Within DFT-PBEsol, Tl4GeSb2Te in I-42m, No. 121 is found to have an elastic constant C33 of 48.03 GPa, an elastic constant C44 of 19.27 GPa, a Poisson's ratio (Hill average) of 0.322, a longitudinal speed of sound in a polycrystal of 2.709 km/s, a transverse speed of sound in a polycrystal of 1.388 km/s and an elastic Debye temperature of 140.7 K. MgHg2ZnTe4 in I-4 was studied in DFT-PBEsol, where its elastic constant C33 equals 55.74 GPa, its elastic constant C44 equals 21.09 GPa, its Poisson's ratio (Hill average) equals 0.339, its longitudinal speed of sound in a polycrystal equals 3.124 km/s, its transverse speed of sound in a polycrystal equals 1.543 km/s and its elastic Debye temperature equals 161.6 K. Within DFT-PBEsol, Au2In in I4/mcm, No. 140 is found to have an elastic constant C33 of 117.1 GPa, an elastic constant C44 of 25.66 GPa, a Drude plasma energy (mean over directions) of 6.606 eV, a Drude plasma energy (in the basal plane) of 5.998 eV, a Drude plasma energy (along c) of 7.679 eV and a resistivity times mean free path, ρλ (mean over directions) of 12.69 10⁻¹⁶ Ω m². HfCoSi in R-3m (on the lattice of VCoSi) was studied in DFT-PBEsol, where its elastic constant C33 equals 370.9 GPa, its elastic constant C44 equals 135.5 GPa, its Poisson's ratio (Hill average) equals 0.367, its longitudinal speed of sound in a polycrystal equals 6.231 km/s, its transverse speed of sound in a polycrystal equals 2.853 km/s and its elastic Debye temperature equals 405.3 K. Within revPBE, AlO(OH) (aluminium oxyhydroxide) in Pmn21, No. 31 is found to have an elastic constant C33 of 263 GPa, an elastic constant C44 of 127 GPa and an elastic constant C66 of 107 GPa. MoPd4 in R-3m, No. 166 was studied in DFT (r2SCAN), where its elastic constant C33 equals 348.4 GPa, its elastic constant C44 equals 58.23 GPa, its Poisson's ratio (Hill average) equals 0.380, its longitudinal speed of sound in a polycrystal equals 4.846 km/s, its transverse speed of sound in a polycrystal equals 2.130 km/s and its elastic Debye temperature equals 290.4 K. Within AM05, Ag (silver) is found to have an elastic constant C33 of 141 GPa, an elastic constant C44 of 54.4 GPa and an elastic constant C66 of 54.4 GPa. As measured, it has a C44 of 44.3 GPa (single crystal, 293 K, ultrasonic). Within PBE+U, gadolinium orthoferrite perovskite is found to have an elastic constant C33 of 269 GPa, an elastic constant C44 of 77.2 GPa and an elastic constant C66 of 100 GPa. Li2SrPbP2 in P-3m1, No. 164 was studied in DFT-PBEsol, where its elastic constant C33 equals 58.20 GPa, its elastic constant C44 equals 41.01 GPa, its median energy of the optical transitions equals 2.309 eV, its Poisson's ratio (Hill average) equals 0.227, its longitudinal speed of sound in a polycrystal equals 4.362 km/s and its transverse speed of sound in a polycrystal equals 2.591 km/s. Within DFT-PBEsol, Ga4B3Sb7 in R3m, No. 160 is found to have an elastic constant C33 of 151.8 GPa, an elastic constant C44 of 37.80 GPa, a Poisson's ratio (Hill average) of 0.244, a Vickers hardness (empirical estimate) of 6.140 GPa, a longitudinal speed of sound in a polycrystal of 4.545 km/s and a transverse speed of sound in a polycrystal of 2.644 km/s. Within DFT-PBEsol, LaNi2P2 in I4/mmm, No. 139 is found to have an elastic constant C33 of 180.5 GPa, an elastic constant C44 of 110.4 GPa, a Poisson's ratio (Hill average) of 0.244, a longitudinal speed of sound in a polycrystal of 5.965 km/s, a transverse speed of sound in a polycrystal of 3.470 km/s and an elastic Debye temperature of 465.6 K. Measurements on it find a Debye temperature of 426 K (ThCr2Si2-type body-centred tetragonal, ceramic, calorimetric, low-temperature heat capacity). Within rVV10, BaB6 (barium hexaboride) in Pm-3m, No. 221 is found to have an elastic constant C33 of 379 GPa, an elastic constant C44 of 109 GPa and an elastic constant C66 of 109 GPa. Hf4GaGeB2 in P-6m2 (on the lattice of Hf4GaGeC2) was studied in DFT-PBEsol, where its elastic constant C33 equals 258.7 GPa, its elastic constant C44 equals 108.1 GPa, its Poisson's ratio (Hill average) equals 0.280, its longitudinal speed of sound in a polycrystal equals 4.903 km/s, its transverse speed of sound in a polycrystal equals 2.709 km/s and its elastic Debye temperature equals 358.8 K. Within LAK, C-type yttria is found to have an elastic constant C33 of 219 GPa, an elastic constant C44 of 74.3 GPa and an elastic constant C66 of 74.3 GPa. When it is measured, the C44 is 74.6 GPa (single crystal, 295 K, Brillouin spectroscopy). AgAl2Se4 in P-42m, No. 111 (on the lattice of AgAl2Te4) was studied in hybrid DFT (HSE06), where its elastic constant C33 equals 17.29 GPa, its elastic constant C44 equals 11.64 GPa, its Poisson's ratio (Hill average) equals 0.200, its longitudinal speed of sound in a polycrystal equals 2.545 km/s, its transverse speed of sound in a polycrystal equals 1.559 km/s and its elastic Debye temperature equals 161.4 K. Within optB86b-vdW, filled skutterudite CeFe4P12 in Im-3 is found to have an elastic constant C33 of 361 GPa, an elastic constant C44 of 129 GPa and an elastic constant C66 of 129 GPa. MgLiAgTiSe4 in I-4, No. 82 was studied in HISS, where its elastic constant C33 equals 49.81 GPa, its elastic constant C44 equals 15.84 GPa, its highest zone-centre vibration of the computed cell equals 348.7 cm⁻¹, its Poisson's ratio (Hill average) equals 0.363, its longitudinal speed of sound in a polycrystal equals 3.748 km/s and its transverse speed of sound in a polycrystal equals 1.738 km/s. Within DFT-PBEsol, MgPd3Cu2 in P-3m1 is found to have an elastic constant C33 of 285.3 GPa, an elastic constant C44 of 47.31 GPa, a Poisson's ratio (Hill average) of 0.340, a longitudinal speed of sound in a polycrystal of 4.890 km/s, a transverse speed of sound in a polycrystal of 2.406 km/s and an elastic Debye temperature of 336.7 K. ZrNbAg12Sb2 in I4/mmm, No. 139 (on the lattice of ZrNbPd12Sb2) was studied in DFT (r2SCAN), where its elastic constant C33 equals 261.5 GPa, its elastic constant C44 equals 75.99 GPa and its Poisson's ratio (Hill average) equals 0.421. Within DFT-PBEsol, RbLiZrF6 in P312, No. 149 is found to have an elastic constant C33 of 33.06 GPa, an elastic constant C44 of 11.73 GPa, a Poisson's ratio (Hill average) of 0.303, a longitudinal speed of sound in a polycrystal of 3.510 km/s, a transverse speed of sound in a polycrystal of 1.866 km/s and an elastic Debye temperature of 240.5 K. Within DFT-PBEsol, Sc2N in R-3m, No. 166 is found to have an elastic constant C33 of 195.0 GPa, an elastic constant C44 of 20.46 GPa, a Poisson's ratio (Hill average) of 0.296, a longitudinal speed of sound in a polycrystal of 6.770 km/s, a transverse speed of sound in a polycrystal of 3.645 km/s and an elastic Debye temperature of 484.1 K. wulfenite (lead molybdate) in I41/a, No. 88 was studied in optB86b-vdW, where its elastic constant C33 equals 95.4 GPa, its elastic constant C44 equals 27.0 GPa and its elastic constant C66 equals 40.6 GPa. When it is measured, the C33 is 92 GPa (wulfenite, 298 K), the C44 is 26.7 GPa (wulfenite, 298 K) and the C66 is 34.8 GPa (single crystal). CaMgPH in R-3m, No. 166 was studied in DFT (r2SCAN), where its elastic constant C33 equals 85.87 GPa, its elastic constant C44 equals 45.25 GPa, its Poisson's ratio (Hill average) equals 0.200, its longitudinal speed of sound in a polycrystal equals 7.138 km/s, its transverse speed of sound in a polycrystal equals 4.372 km/s and its elastic Debye temperature equals 542.9 K. Within AM05, rock-salt lithium chloride in Fm-3m, No. 225 is found to have an elastic constant C33 of 53.3 GPa, an elastic constant C44 of 24.4 GPa and an elastic constant C66 of 24.4 GPa. Measurements on it find a C44 of 24.95 GPa (single crystal, 295 K). Within hybrid DFT (HSE06), SiSn in P63mc, No. 186 is found to have an elastic constant C33 of 143.5 GPa, an elastic constant C44 of 37.06 GPa, a Poisson's ratio (Hill average) of 0.225, a Vickers hardness (empirical estimate) of 6.646 GPa, a longitudinal speed of sound in a polycrystal of 5.244 km/s and a transverse speed of sound in a polycrystal of 3.123 km/s. Ga3PAs2 in P-3m1, No. 164 was studied in DFT-PBEsol, where its elastic constant C33 equals 117.8 GPa, its elastic constant C44 equals 38.16 GPa, its Poisson's ratio (Hill average) equals 0.345, its longitudinal speed of sound in a polycrystal equals 4.601 km/s, its transverse speed of sound in a polycrystal equals 2.236 km/s and its elastic Debye temperature equals 285.8 K. TlInF6 in R-3, No. 148 was studied in DFT (r2SCAN), where its elastic constant C33 equals 63.81 GPa, its elastic constant C44 equals 34.35 GPa, its Poisson's ratio (Hill average) equals 0.191, its longitudinal speed of sound in a polycrystal equals 2.769 km/s, its transverse speed of sound in a polycrystal equals 1.712 km/s and its elastic Debye temperature equals 227.1 K. Within hybrid DFT (HSE06), YTiVIr2 in I-4m2, No. 119 is found to have an elastic constant C33 of 257.1 GPa, an elastic constant C44 of 49.26 GPa, a Poisson's ratio (Hill average) of 0.356, a longitudinal speed of sound in a polycrystal of 4.902 km/s, a transverse speed of sound in a polycrystal of 2.318 km/s and an elastic Debye temperature of 294.5 K. Within DFT (r2SCAN), YCuPb in P63/mmc, No. 194 is found to have an elastic constant C33 of 83.93 GPa, an elastic constant C44 of 50.62 GPa, a Poisson's ratio (Hill average) of 0.252, a longitudinal speed of sound in a polycrystal of 3.909 km/s, a transverse speed of sound in a polycrystal of 2.252 km/s and an elastic Debye temperature of 263.2 K. Within RPBE, Be2SiO4 in R-3 is found to have an elastic constant C33 of 352 GPa, an elastic constant C44 of 84.3 GPa and an elastic constant C66 of 87.9 GPa. In experiments on it, the C33 is 391 GPa and the C44 is 91.4 GPa (phenacite, single crystal, 298 K). Within r2SCAN0, spinel manganese ferrite in Fd-3m, No. 227 is found to have an elastic constant C33 of 248 GPa, an elastic constant C44 of 95.0 GPa and an elastic constant C66 of 95.0 GPa. Within optB86b-vdW, hematite (iron(III) oxide) is found to have an elastic constant C33 of 270 GPa, an elastic constant C44 of 70.3 GPa and an elastic constant C66 of 78.3 GPa. In the lab, Fe2O3 (R-3c) shows a C33 of 299.2 GPa (single crystal, 298 K, ultrasonic), a C44 of 85.3 GPa (hematite, single crystal, natural crystal, slightly imperfect) and a C66 of 93.5 GPa (hematite, single crystal).